Task: estimate the GW (G0W0 from PBE) result for B$_3$N$_2$As [I-4m2].
Answer: calculated band gap 1.61 eV

Q: What does hybrid DFT (HSE06) give for HfTiCl$_8$ [P2]?
A: The calculated band gap is 3.67 eV.

Q: What does HSE06@PBE give for zinc-blende ZnS [F-43m] (at 2.5 GPa)?
A: The calculated band gap is 3.55 eV.
Experimentally, ZnS (sphalerite, F-43m) at ambient pressure has a band gap of 3.6 eV (at Γ).

Task: estimate the optB88-vdW result for AgAl [I41/amd].
Answer: calculated band gap 0.00 eV

Task: estimate the DFT (PBE) result for CsOs4P3 [P4/mmm].
Answer: calculated band gap 0.00 eV

Task: estimate the RPBE result for GeHfO3 [Pm-3m] (on the lattice of GeTiO3).
Answer: calculated band gap 1.98 eV

Task: estimate the DFT (PBEsol) result for AgAl$_3$ [Cmmm] (on the lattice of CuAl3).
Answer: calculated band gap 0.00 eV

Q: What does hybrid DFT (HSE06) give for GaAl$_2$N$_3$ [P3m1]?
A: The calculated band gap is 4.29 eV.
In the lab, GaAl2N3 (alloy, P63mc) shows a band gap of 4.87 eV (film, optical transmittance and reflectance).

Task: estimate the r2SCAN+rVV10 result for PtCr$_2$O$_8$ [C2/m].
Answer: calculated band gap 0.99 eV

Q: What does HSE06@PBE give for HgZnS$_2$ [P6$_3$mc]?
A: The calculated band gap is 1.47 eV.

Task: estimate the DFT (r2SCAN) result for InF3 [R-3c].
Answer: calculated band gap 5.12 eV
As measured, it has a band gap of 8.2 eV.

Q: What does PW91 give for the (010) surface of InSe [Pnnm] (11.1 Å film)?
A: The calculated band gap is 0.00 eV.
In experiments on bulk InSe (phase not stated), the band gap is 1.32 eV (0 K).

Task: estimate the r2SCAN+rVV10 result for CsBaI3 [Cmcm].
Answer: calculated band gap 3.99 eV

Q: What does hybrid DFT (HSE06) give for InCr3Se6 [R-3]?
A: The calculated band gap is 0.49 eV.

Q: What does hybrid DFT (HSE06) give for SrCO3 [R3m]?
A: The calculated band gap is 6.41 eV.

Task: estimate the hybrid DFT (HSE06) result for Na$_2$CuCdF$_7$ [Imma].
Answer: calculated band gap 2.98 eV